Calculated properties

With r2SCAN+rVV10, we obtain for ordered Cs0.5K2.5OI (P4/mmm, tetragonal) a formation energy of -1.41 eV/atom.
Calculations on UMoC2 (Pnma, orthorhombic) with PBE yield a volume of 12.5 Å³/atom. Measurements on it find a volume of 12.54 Å³/atom (diffraction).